Computed values

Compound & Symmetry & Functional & Remark & Result & experimental value \\
\hline
rhombohedral AlW6Mo & R-3m & PBEsol+DMFT & - & Sommerfeld constant 10.096 mJ/(mol K²) & - \\
orthorhombic NiErSi3 & Cmmm & r²SCAN, harmonic, at constant volume & - & lattice specific heat at 298 K in the harmonic approximation (r2SCAN) 109.0 J/(mol K) & - \\
B2 RuSc & Pm-3m & r²SCAN, harmonic & - & edge wavenumber ratio ν_high/ν_low for the first gap in the r2SCAN lattice vibration spectrum (1 in the absence of a gap) 1; phonon zero-point energy computed with the r2SCAN functional 32.5 meV per atom; S_vib(298 K, r2SCAN) 63.0 J/(mol K) & - \\
Fe & Fm-3m & LDA & doubtful & coefficient of linear expansion at 300 K averaged over the three principal axes 8.521 ×10⁻⁶ K⁻¹; mode-averaged Grüneisen parameter at T = 300 K 2.151; isobaric heat capacity at 300 K 24.11 J/(mol K); absolute entropy at 298.15 K 25.68 J/(mol K) & Fe (Im-3m): heat capacity 25.7 J/(mol K) (300 K), standard entropy 27.3 J/(mol K) (298.15 K, evaluated compilation); Fe (bcc, Im-3m): Grüneisen parameter 1.6; Fe (α, Im-3m): linear thermal expansion coefficient 12 10⁻⁶/K \\
amorphous Si62Ge24B14 oxide & - & r²SCAN+rVV10 & a learned potential made the glass & vibrational entropy at 300 K 1.82 k_B per atom; zero-point vibrational energy 102 meV per atom & - \\
orthorhombic Al2ZnPdLa & Imm2 & r2SCAN & - & energy above the convex hull 82 meV per atom; E_coh 3.97 eV/atom; Fermi-level density of states 0.55 per eV per atom; unrenormalised electronic heat capacity coefficient 6.50 mJ/(mol K²); ρ 5.99 g/cc & - \\
a-Si0.41Al0.38Ca0.21O1.6 & - & r²SCAN+rVV10 & a learned potential made the glass & vibrational entropy at 300 K 1.83 k_B per atom; zero-point vibrational energy 91.8 meV per atom & - \\
YFe6Co6 & Immm & r2SCAN & - & energy above the convex hull 101 meV per atom; E_coh 4.75 eV/atom; Fermi-level density of states 0.64 per eV per atom; unrenormalised electronic heat capacity coefficient 19.5 mJ/(mol K²); ρ 7.85 g/cc & - \\
Ag9In4 & - & r2SCAN & - & relative volume of formation -6.21 %; ΔH_f -70.3 kJ/mol; E_hull (compound itself excluded from the hull) -18.3 kJ/mol & - \\
orthorhombic Co2MnO6H & Pmn2_1 & r²SCAN, quasi-harmonic to first order, at constant pressure, with the electrons' part, if any & - & heat capacity at constant pressure at 300 K (r2SCAN) 157 J/(mol K) & - \\
trigonal NbBaTeO6 & P-31c & r2SCAN & - & energy above the convex hull 130 meV per atom; E_coh 5.37 eV/atom; Fermi-level density of states 0.24 per eV per atom; unrenormalised electronic heat capacity coefficient 5.04 mJ/(mol K²); ρ 5.20 g/cc; E_form (SOC) -2.276 eV/atom & - \\
rhombohedral AlPd & R-3m & PET-OMAD-S (machine-learned potential) & - & coefficient of linear expansion at 300 K averaged over the three principal axes 14.47 ×10⁻⁶ K⁻¹; mode-averaged Grüneisen parameter at T = 300 K 2.441; isobaric heat capacity at 300 K 47.76 J/(mol K); absolute entropy at 298.15 K 65.94 J/(mol K) & - \\